With r2SCAN, we obtain for monoclinic Ba2Pt2In3 (C2/m, #12) an E_hull of 53 meV per atom, a crystal binding energy relative to isolated atoms of 3.98 eV per atom, an electronic DOS g(EF) of 0.54 per eV per atom, a γ_band of 8.96 mJ/(mol K²), a crystallographic density Dx of 8.83 g/cc and a heat of formation with spin-orbit effects included of -0.726 eV per atom.
Calculations on hexagonal Ca4Mg3 (P6/mmm, #191) with r2SCAN yield an E_hull of 58 meV per atom, a crystal binding energy relative to isolated atoms of 1.95 eV per atom, an electronic DOS g(EF) of 0.84 per eV per atom, a γ_band of 13.79 mJ/(mol K²) and a crystallographic density Dx of 1.65 g/cc.
Calculations on orthorhombic Au10Zn2Bi (Fmmm, #69) with r2SCAN yield an E_hull of 68 meV per atom, a crystal binding energy relative to isolated atoms of 3.06 eV per atom, an electronic DOS g(EF) of 0.31 per eV per atom, a γ_band of 9.6 mJ/(mol K²), a crystallographic density Dx of 15.97 g/cc and a heat of formation with spin-orbit effects included of -0.018 eV per atom.
With r2SCAN, we obtain for tetragonal Mg4In4Ga (I4/mmm, #139) an E_hull of 70 meV per atom, a crystal binding energy relative to isolated atoms of 2.21 eV per atom, an electronic DOS g(EF) of 0.34 per eV per atom, a γ_band of 7.11 mJ/(mol K²) and a crystallographic density Dx of 5.11 g/cc.
With r2SCAN, we obtain for orthorhombic SrMg2Ag3 (Cmcm, #63) an E_hull of 55 meV per atom, a crystal binding energy relative to isolated atoms of 2.49 eV per atom, an electronic DOS g(EF) of 0.43 per eV per atom, a γ_band of 6.06 mJ/(mol K²) and a crystallographic density Dx of 5.30 g/cc.
Calculations on LiTl (Cmce) with r2SCAN yield an E_hull of 86 meV per atom, a crystal binding energy relative to isolated atoms of 1.99 eV per atom, an electronic DOS g(EF) of 0.33 per eV per atom, a γ_band of 1.58 mJ/(mol K²), a crystallographic density Dx of 7.88 g/cc and a heat of formation with spin-orbit effects included of -0.208 eV per atom. In the lab, LiTl (Pm-3m) shows a formation enthalpy of -53.55 kJ/mol (293 K, quoted from Kubaschewski).
With r2SCAN, we obtain for orthorhombic HfMnGa2 (Pnma, #62) an E_hull of 0.0 meV per atom, a crystal binding energy relative to isolated atoms of 4.25 eV per atom, an electronic DOS g(EF) of 0.51 per eV per atom, a γ_band of 4.80 mJ/(mol K²), a crystallographic density Dx of 9.60 g/cc and a heat of formation with spin-orbit effects included of -0.430 eV per atom.
With r2SCAN, we obtain for VCo7 (Fm-3m) an E_hull of 61 meV per atom, a crystal binding energy relative to isolated atoms of 4.70 eV per atom, an electronic DOS g(EF) of 0.74 per eV per atom, a γ_band of 14.00 mJ/(mol K²) and a crystallographic density Dx of 8.73 g/cc.
Calculations on FeCo3 (P4/nmm) with r2SCAN yield an E_hull of 6 meV per atom, a crystal binding energy relative to isolated atoms of 4.82 eV per atom, an electronic DOS g(EF) of 0.70 per eV per atom, a γ_band of 6.56 mJ/(mol K²) and a crystallographic density Dx of 8.64 g/cc.
Calculations on monoclinic 6H-perovskite Ba3CaIr2O9 with r2SCAN yield an E_hull of 8 meV per atom, a crystal binding energy relative to isolated atoms of 5.40 eV per atom, an electronic DOS g(EF) of 0.22 per eV per atom, a γ_band of 7.8 mJ/(mol K²), a crystallographic density Dx of 7.42 g/cc and a heat of formation with spin-orbit effects included of -2.205 eV per atom.
Calculations on Sr2Au2Ga3 (C2/m) with r2SCAN yield an E_hull of 83 meV per atom, a crystal binding energy relative to isolated atoms of 3.30 eV per atom, an electronic DOS g(EF) of 0.32 per eV per atom, a γ_band of 5.32 mJ/(mol K²), a crystallographic density Dx of 7.50 g/cc and a heat of formation with spin-orbit effects included of -0.604 eV per atom.
Calculations on CaZn2Al6 (P4/mmm) with r2SCAN yield an E_hull of 44 meV per atom, a crystal binding energy relative to isolated atoms of 3.10 eV per atom, an electronic DOS g(EF) of 0.40 per eV per atom, a γ_band of 8.55 mJ/(mol K²) and a crystallographic density Dx of 3.47 g/cc.